{"formula": "monoclinic WO₂", "xc": "BLYP", "net spin moment [μB/atom]": 0.0}
{"formula": "Al1 Ga3 Sb4", "sg": "P4̄3m", "case": "Sb self-interstitial (Sbᵢ)", "xc": "r²SCAN+rVV10 with HSE06 band edges", "E_ZPL (hole capture, initial charge -1) [eV]": 0.64, "reorganisation energy λ for hole capture by a centre of charge -1 [eV]": 0.10, "average phonon energy for hole capture in charge state -1 [meV]": 20, "lower limit of the Huang-Rhys parameter for hole capture at q = -1": 5.2, "ΔEb (classical, nonradiative hole capture, q = -1) [eV]": 0.68, "emission maximum assuming radiative hole capture by a center of charge -1 [eV]": 0.53}
{"formula": "Co1 Ge3 Ni12", "sg": "P4/mmm", "xc": "r²SCAN", "Co-3d N(EF) per eV per Co atom": 0.62, "Ni-3d N(EF) per eV per Ni atom": 0.70, "Ge-4s N(EF) per eV per Ge atom": 0.018, "Ge-4p N(EF) per eV per Ge atom": 0.11}
{"formula": "As2 Sb2 Ti1 Zr3", "sg": "P3m1", "xc": "r²SCAN", "average volume per atom [Å3/atom]": 22}
{"formula": "Hf6MnSn2", "sg": "P-62m", "xc": "r²SCAN", "electric field gradient (EFG) Vzz at manganese nuclei [×10²¹ V/m²]": 3.53, "Mn quadrupolar asymmetry parameter ηQ": 0.00, "magnitude of CQ(Mn) [MHz]": 28.1, "highest nuclear quadrupole resonance frequency of manganese [MHz]": 8.44, "electric field gradient (EFG) Vzz at tin nuclei [×10²¹ V/m²]": 7.87, "Sn quadrupolar asymmetry parameter ηQ": 0.00}
{"formula": "Rh2 Ti3 V1", "sg": "Cmmm", "xc": "r²SCAN", "remark": "metallic, and in good metals electrons carry most of the heat", "B/G ratio": 2.37, "speed of sound (longitudinal) [km/s]": 6.12, "shear wave velocity [km/s]": 3.18, "Debye sound velocity vD [km/s]": 3.56, "Debye temp. [K]": 433, "glass limit of κ_lat [W/(m K)]": 1.2}
{"formula": "Pt1 Rh1 W1", "sg": "Imm2", "xc": "PBEsol+DMFT", "largest persistent d-electron local moment in the paramagnet [Bohr magnetons]": 0.067, "largest instantaneous d-shell magnetic moment [Bohr magnetons]": 1.253, "mass enhancement m*/m": 1.050}
{"formula": "AlCrCl6", "sg": "C2", "xc": "r²SCAN+U+rVV10 shifted to the HSE06 gap", "optical absorption edge at 1 μm⁻¹ (direct transitions only) [eV]": 4.11, "theoretical absorption onset relative to the band gap [eV]": 0.13, "optical absorption edge at 10 μm⁻¹ (direct transitions only) [eV]": 4.25, "α at 589 nm (direct transitions only) [per μm]": 0.00, "ideal PCE at 0.5 μm absorber thickness (direct transitions only) [%]": 0.0}
{"formula": "alpha-La₂W₂O₉(100) surface", "case": "outermost layer a half-occupied layer of O, subsurface a half-occupied layer of O and O, from the bulk band edges", "xc": "HSE", "E_vac − E_CBM [eV]": 3.7}
{"formula": "Ba1 Cs1 Sb1(100) surface", "sg": "Pnma", "xc": "r²SCAN", "surface ionisation energy [eV]": 2.2}
{"formula": "Au2 Cd1 S4 Si1", "sg": "I4̄2m", "xc": "r²SCAN+SOC", "average volume per atom [Å3/atom]": 22}
{"formula": "Al8 Pd1 Rh2", "sg": "P1̄", "xc": "r²SCAN", "Rh-4d N(EF) per eV per Rh atom": 0.20, "Pd-4d N(EF) per eV per Pd atom": 0.14, "Al-3p N(EF) per eV per Al atom": 0.26}
{"formula": "La6CoZnIn2", "sg": "R-3", "xc": "r²SCAN", "site-averaged Co spin moment (incl. induced contributions) [Bohr magnetons]": 1.39}
{"formula": "Ba1 O9 Te1 W2", "sg": "P2₁", "case": "O self-interstitial (Oᵢ)", "xc": "r²SCAN with HSE06 band edges", "remark": "further charges may be stable", "N_unpaired (q = +3)": 1, "N_unpaired (q = +1)": 1, "N_unpaired (q = 0)": 0.00, "N_unpaired (q = -2)": 0.00}
{"formula": "Cd2Hg2SSe3", "sg": "P3m1", "xc": "HSE", "theoretical band-gap energy [eV]": 0.6}
{"formula": "Co4 Fe1 Ni4", "sg": "I4/mmm", "xc": "r²SCAN", "bare Drude plasma energy [eV]": 6.51, "minimum unscreened ħω_p over polarizations [eV]": 6.44, "position of the lowest plasmon resonance [eV]": 11.79, "plasmonic quality factor −ε1/ε2 at 633 nm": 0.43, "solar absorptance of an opaque sample [%]": 30, "luminous transmittance of a 10 nm thick film [%]": 19}
{"formula": "Co1 Sc2 Sn1", "sg": "P4/mmm", "xc": "HISS", "theoretical band-gap energy [eV]": 0.0}
{"formula": "MnPd12Cu6", "sg": "R-3", "xc": "r²SCAN", "remark": "metallic, and in good metals electrons carry most of the heat", "B/G ratio": 3.48, "speed of sound (longitudinal) [km/s]": 4.70, "shear wave velocity [km/s]": 2.14, "Debye sound velocity vD [km/s]": 2.42, "Debye temp. [K]": 299, "glass limit of κ_lat [W/(m K)]": 0.86}
{"formula": "rock-salt ScAs", "sg": "Fm3̄m", "xc": "PET-OMAD-S (machine-learned potential)", "average volume per atom [Å3/atom]": 20, "lab value": "volume 20.39 Å³/atom (diffraction)"}
{"formula": "RuSeS", "sg": "P213", "xc": "r²SCAN", "C11 [GPa]": 377, "C12 [GPa]": 58.6, "C44 [GPa]": 93.0}
{"formula": "NaYbSe2", "sg": "P63/mmc", "xc": "HSE", "CBM effective mass [m0]": 0.50}
{"formula": "Pd2IrTe6", "sg": "P-31m", "xc": "r²SCAN+rVV10", "electron occupation of the 5p subshell per tellurium atom": 4.1, "normalized first moment of the occupied Te 5p projected density of states about EF [eV]": -3.45}
{"formula": "Bi3 Cl1 O4", "sg": "C2/c", "xc": "r²SCAN", "largest phonon frequency in the Brillouin zone [cm⁻¹]": 656, "mean phonon frequency [cm⁻¹]": 240, "Debye temperature θD from the average phonon frequency [K]": 460, "maximum phonon gap width Δω_max [cm⁻¹]": 22, "energy of zero-point lattice vibrations [meV per atom]": 44.6, "cv at 298 K [J g⁻¹ K⁻¹]": 0.236}
{"formula": "Al1 Au1 Pd1 Sc1", "sg": "F4̄3m", "xc": "r²SCAN", "bulk modulus B0 [GPa]": 135}
{"formula": "Be1 O6 P2", "sg": "C222₁", "xc": "r²SCAN", "electric field gradient (EFG) Vzz at beryllium nuclei [×10²¹ V/m²]": 0.064, "Be quadrupolar asymmetry parameter ηQ": 0.28, "magnitude of CQ(Be) [MHz]": 0.082, "highest nuclear quadrupole resonance frequency of beryllium [MHz]": 0.042}
{"formula": "C₈H₆ClF₃N₂O₄", "sg": "P1̄", "xc": "r²SCAN+rVV10", "G [GPa]": 5.1, "Young's modulus [GPa]": 13.6, "Poisson ratio": 0.34, "crystal density [g cm⁻³]": 1.88, "hydrostatic bulk modulus [GPa]": 12.3, "AU": 3.4}
{"formula": "Nb1 Zr1", "sg": "P4/nmm", "xc": "r²SCAN", "ρ × λ (worst axis) [×10⁻¹⁶ Ω m²]": 10.5}
{"formula": "Au6ZnGa", "sg": "P-1", "xc": "r²SCAN", "ε2^inter(0.5 eV)": 79, "ε2^inter(0.75 eV)": 68, "ε2^inter(1 eV)": 52, "ε2^inter(1.25 eV)": 42, "ε2^inter(1.5 eV)": 30, "ε2^inter(2 eV)": 15}
{"formula": "Ga2 La1 Ni2", "sg": "I4/mmm", "xc": "r²SCAN", "electric field gradient (EFG) Vzz at lanthanum nuclei [×10²¹ V/m²]": -9.24, "La quadrupolar asymmetry parameter ηQ": 0.00, "magnitude of CQ(La) [MHz]": 46.0, "highest nuclear quadrupole resonance frequency of lanthanum [MHz]": 9.87, "electric field gradient (EFG) Vzz at nickel nuclei [×10²¹ V/m²]": 0.32, "Ni quadrupolar asymmetry parameter ηQ": 0.00}
{"formula": "Cu2 S1 Si1 Te3 Zn1", "sg": "Cm", "xc": "r²SCAN", "lattice thermal conductivity along the most conductive direction at room temperature (BTE, r2SCAN) [W/(m K)]": 6.51}
{"formula": "α-ZnP₂O₆", "sg": "C2/c", "xc": "r²SCAN", "bulk modulus B0 [GPa]": 86}
{"formula": "Ba1 Ge1 Mg1", "sg": "P4/nmm", "xc": "r²SCAN+rVV10", "crystal density [g cm⁻³]": 4.58, "atomization energy per atom [eV/atom]": 3.36, "Fermi-level density of states [per eV per atom]": 0.079, "lab value": "density 4.54 g/cm³ (anti-PbFCl type, directly measured density)"}